Computed values

formula	symmetry	system	method	result	measured
MoGaGe	P3212	at: A	r²SCAN, harmonic	high-to-low edge ratio of the lowest-lying vibrational band gap at the r2SCAN level (1 if no gap opens) 1; DFT-r2SCAN zero point energy 33.9 meV atom⁻¹; S_vib(298 K, r2SCAN) 90.6 J/(mol K); lowest phonon at A (negative if imaginary) by r2SCAN 64 cm⁻¹	-
intermetallic ZrPtAl2	Cmcm	-	DFT-r2SCAN	energy above the convex hull 30 meV atom⁻¹; atomization energy per atom 5.62 eV per atom; D(EF) 0.32 per eV per atom; bare Sommerfeld coefficient 3.00 mJ/(mol K²); volumetric mass density 8.26 g/cm^3; energy of formation including the spin-orbit interaction -0.981 eV per atom	-
rubidium bismuth sulfide (RbBi3S5)	Pnma	-	r²SCAN+rVV10	vibrational entropy S_vib at T = 50 K 67.5 J/(mol K); vibrational entropy S_vib at T = 100 K 154.8 J/(mol K); vibrational entropy S_vib at T = 200 K 281.7 J/(mol K); vibrational entropy S_vib at T = 298 K 364.5 J/(mol K); vibrational entropy S_vib at T = 600 K 517.5 J/(mol K); vibrational entropy S_vib at T = 1000 K 631.8 J/(mol K)	-
Ga2Te3	Imm2	-	DFT-r2SCAN	frequency of the lowest Γ-point optical mode (negative values denote imaginary frequencies) 31.48 cm^-1; mean coefficient of linear thermal expansion at room temperature 10.28 ppm/°C; thermodynamic Grüneisen parameter γth at room temperature 0.640; Cp at room temperature 120.80 J/(mol K); entropy at 298.15 K 212.85 J/(mol K)	Ga2Te3 (F-43m): linear thermal expansion coefficient 8.3 10⁻⁶/K (300 K), heat capacity 129.58 J/(mol K) (298 K), standard entropy 222.59 J/(mol K) (298 K)
PdBi2 phase	-	-	DFT-r2SCAN	relative formation volume -13.1 %; energy of formation ΔEf -57.9 kJ/mol; E_hull (compound itself excluded from the hull) 0.99 kJ/mol; Young's modulus of elasticity 53.4 GPa; inverse volume compressibility 57 GPa; shear modulus 20 GPa	-
Ba2Pd6InGe	C2/m	-	DFT-r2SCAN	energy above the convex hull 43 meV atom⁻¹; atomization energy per atom 4.12 eV per atom; D(EF) 0.36 per eV per atom; bare Sommerfeld coefficient 8.4 mJ/(mol K²); volumetric mass density 7.97 g/cm^3	-
intermetallic La2NiIn10	I4/mmm	-	DFT-r2SCAN	energy above the convex hull 70 meV atom⁻¹; atomization energy per atom 3.16 eV per atom; D(EF) 0.26 per eV per atom; bare Sommerfeld coefficient 7.9 mJ/(mol K²); volumetric mass density 7.30 g/cm^3	-
europium platinum nitride (Eu2PtN2)	I4/mmm	-	DFT-r2SCAN	energy above the convex hull 0.0 meV atom⁻¹; atomization energy per atom 5.00 eV per atom; D(EF) 0.75 per eV per atom; bare Sommerfeld coefficient 8.80 mJ/(mol K²); volumetric mass density 10.69 g/cm^3; energy of formation including the spin-orbit interaction -1.091 eV per atom	-
stannite copper iron tin sulphide (Cu2FeSnS4)	-	-	DFT-r2SCAN	isochoric heat capacity CV at T = 50 K 55.2 J/(mol K); isochoric heat capacity CV at T = 100 K 109.6 J/(mol K); isochoric heat capacity CV at T = 200 K 164.0 J/(mol K); isochoric heat capacity CV at T = 298 K 181.6 J/(mol K); isochoric heat capacity CV at T = 600 K 195.2 J/(mol K); isochoric heat capacity CV at T = 1000 K 197.6 J/(mol K)	-
intermetallic Ba2AuBi	Fm-3m	-	r²SCAN+rVV10	isochoric heat capacity CV at T = 50 K 76.4 J/(mol K); isochoric heat capacity CV at T = 100 K 92.8 J/(mol K); isochoric heat capacity CV at T = 200 K 98.0 J/(mol K); isochoric heat capacity CV at T = 298 K 98.8 J/(mol K); isochoric heat capacity CV at T = 600 K 99.6 J/(mol K); isochoric heat capacity CV at T = 1000 K 99.6 J/(mol K)	-
intermetallic MoW2Co	Ama2	-	PBEsol+DMFT	electronic specific heat coefficient 17.224 mJ/(mol K²)	-
intermetallic Co4NiPt	P6/mmm	-	DFT-r2SCAN	energy above the convex hull 52 meV atom⁻¹; atomization energy per atom 4.91 eV per atom; D(EF) 0.66 per eV per atom; bare Sommerfeld coefficient 9.36 mJ/(mol K²); volumetric mass density 11.51 g/cm^3; energy of formation including the spin-orbit interaction -0.030 eV per atom	-
RhCo7	Fm-3m	+4.5% biaxial strain in the (001) plane, other dimensions held	PBEsol+DMFT	electronic specific heat coefficient 168.32 mJ/(mol K²)	-
manganic fluoride (MnF3)	C2/c	-	r²SCAN+U	vibrational entropy S_vib at T = 50 K 6.0 J/(mol K); vibrational entropy S_vib at T = 100 K 23.6 J/(mol K); vibrational entropy S_vib at T = 200 K 61.2 J/(mol K); vibrational entropy S_vib at T = 298 K 91.6 J/(mol K); vibrational entropy S_vib at T = 600 K 154.4 J/(mol K); vibrational entropy S_vib at T = 1000 K 203.6 J/(mol K)	standard entropy 97.1 J/(mol K) (298 K)
skutterudite rhodium triantimonide (RhSb3)	-	-	DFT-r2SCAN	energy above the convex hull 0.0 meV atom⁻¹; atomization energy per atom 3.71 eV per atom; D(EF) 0.003 per eV per atom; bare Sommerfeld coefficient 0.024 mJ/(mol K²); volumetric mass density 7.71 g/cm^3; energy of formation including the spin-orbit interaction -0.438 eV per atom	density 7.9 g/cm³ (skutterudite, 298 K, X-ray density), formation enthalpy -140 kJ/mol (by direct synthesis calorimetry)
intermetallic Y5Ir4Au	P4/mmm	-	DFT-r2SCAN	energy above the convex hull 0.0 meV atom⁻¹; atomization energy per atom 6.14 eV per atom; D(EF) 0.28 per eV per atom; bare Sommerfeld coefficient 6.7 mJ/(mol K²); volumetric mass density 11.38 g/cm^3; energy of formation including the spin-orbit interaction -0.869 eV per atom	-
Nd2Cu3Zn3Ge3	P-62m	-	r²SCAN, quasi-harmonic to first order, at constant pressure, with the electrons' part, if any	heat capacity at constant pressure at room temperature (r2SCAN) 274 J/(mol K)	-
Sr2Ni2AsP	P-6m2	-	DFT-r2SCAN	energy above the convex hull 68 meV atom⁻¹; atomization energy per atom 4.10 eV per atom; D(EF) 0.69 per eV per atom; bare Sommerfeld coefficient 9.72 mJ/(mol K²); volumetric mass density 5.33 g/cm^3	-
intermetallic EuCuSn2	Cmcm	-	DFT-r2SCAN	energy above the convex hull 0.0 meV atom⁻¹; atomization energy per atom 3.64 eV per atom; D(EF) 0.46 per eV per atom; bare Sommerfeld coefficient 4.28 mJ/(mol K²); volumetric mass density 7.70 g/cm^3; energy of formation including the spin-orbit interaction -0.488 eV per atom	-
intermetallic Au6Zn3Ga	P21/m	-	DFT-r2SCAN	energy above the convex hull 43 meV atom⁻¹; atomization energy per atom 2.93 eV per atom; D(EF) 0.26 per eV per atom; bare Sommerfeld coefficient 6.1 mJ/(mol K²); volumetric mass density 14.42 g/cm^3; energy of formation including the spin-orbit interaction -0.159 eV per atom	-
zinc titanium nitride (ZnTi6N4)	Cmcm	-	DFT-r2SCAN	energy above the convex hull 25 meV atom⁻¹; atomization energy per atom 5.96 eV per atom; D(EF) 0.46 per eV per atom; bare Sommerfeld coefficient 12.1 mJ/(mol K²); volumetric mass density 5.49 g/cm^3	-
intermetallic HfTaGa	Fmmm	-	DFT-r2SCAN	energy above the convex hull 28 meV atom⁻¹; atomization energy per atom 6.14 eV per atom; D(EF) 0.30 per eV per atom; bare Sommerfeld coefficient 2.13 mJ/(mol K²); volumetric mass density 13.24 g/cm^3; energy of formation including the spin-orbit interaction -0.426 eV per atom	-
intermetallic Rh3In3Sn	R-3m	-	DFT-r2SCAN	energy above the convex hull 73 meV atom⁻¹; atomization energy per atom 4.25 eV per atom; D(EF) 0.44 per eV per atom; bare Sommerfeld coefficient 7.28 mJ/(mol K²); volumetric mass density 9.90 g/cm^3; energy of formation including the spin-orbit interaction -0.424 eV per atom	-
B2 ErZn	Pm-3m	-	DFT-r2SCAN	vibrational entropy S_vib at T = 50 K 15.0 J/(mol K); vibrational entropy S_vib at T = 100 K 39.2 J/(mol K); vibrational entropy S_vib at T = 200 K 70.4 J/(mol K); vibrational entropy S_vib at T = 298 K 89.8 J/(mol K); vibrational entropy S_vib at T = 600 K 124.2 J/(mol K); vibrational entropy S_vib at T = 1000 K 149.6 J/(mol K)	-
intermetallic La2Zn7Sn	P-4m2	-	DFT-r2SCAN	energy above the convex hull 40 meV atom⁻¹; atomization energy per atom 2.56 eV per atom; D(EF) 0.41 per eV per atom; bare Sommerfeld coefficient 9.7 mJ/(mol K²); volumetric mass density 7.04 g/cm^3; energy of formation including the spin-orbit interaction -0.423 eV per atom	-
intermetallic GdNiAl4	Cmcm	-	DFT-r2SCAN	energy above the convex hull 0.0 meV atom⁻¹; atomization energy per atom 4.41 eV per atom; D(EF) 0.32 per eV per atom; bare Sommerfeld coefficient 4.56 mJ/(mol K²); volumetric mass density 5.22 g/cm^3	-
barium silver tantalum oxide (Ba2AgTaO6)	Fm-3m	-	DFT-r2SCAN	vibrational entropy S_vib at T = 50 K 23 J/(mol K); vibrational entropy S_vib at T = 100 K 79 J/(mol K); vibrational entropy S_vib at T = 200 K 183 J/(mol K); vibrational entropy S_vib at T = 298 K 261 J/(mol K); vibrational entropy S_vib at T = 600 K 419 J/(mol K); vibrational entropy S_vib at T = 1000 K 543 J/(mol K)	-
intermetallic Sc5Ni2Pd	I4/mcm	-	DFT-r2SCAN	energy above the convex hull 24 meV atom⁻¹; atomization energy per atom 4.66 eV per atom; D(EF) 0.87 per eV per atom; bare Sommerfeld coefficient 16.32 mJ/(mol K²); volumetric mass density 4.97 g/cm^3	-
intermetallic LaCo2Al5	Immm	-	DFT-r2SCAN	energy above the convex hull 40 meV atom⁻¹; atomization energy per atom 4.39 eV per atom; D(EF) 0.53 per eV per atom; bare Sommerfeld coefficient 9.92 mJ/(mol K²); volumetric mass density 4.81 g/cm^3	-
intermetallic Ba4Sr3Mg2	C2/m	-	DFT-r2SCAN	energy above the convex hull 66 meV atom⁻¹; atomization energy per atom 1.87 eV per atom; D(EF) 1.11 per eV per atom; bare Sommerfeld coefficient 23.58 mJ/(mol K²); volumetric mass density 3.08 g/cm^3	-
zirconium nickel oxide (Zr3NiO)	Cmcm	(001) plane strained biaxially by -1%	PBEsol+DMFT	electronic specific heat coefficient 8.310 mJ/(mol K²)	-
intermetallic Ba3Cu2Ga3	C2/m	-	DFT-r2SCAN	energy above the convex hull 66 meV atom⁻¹; atomization energy per atom 3.11 eV per atom; D(EF) 0.65 per eV per atom; bare Sommerfeld coefficient 12.24 mJ/(mol K²); volumetric mass density 5.44 g/cm^3	-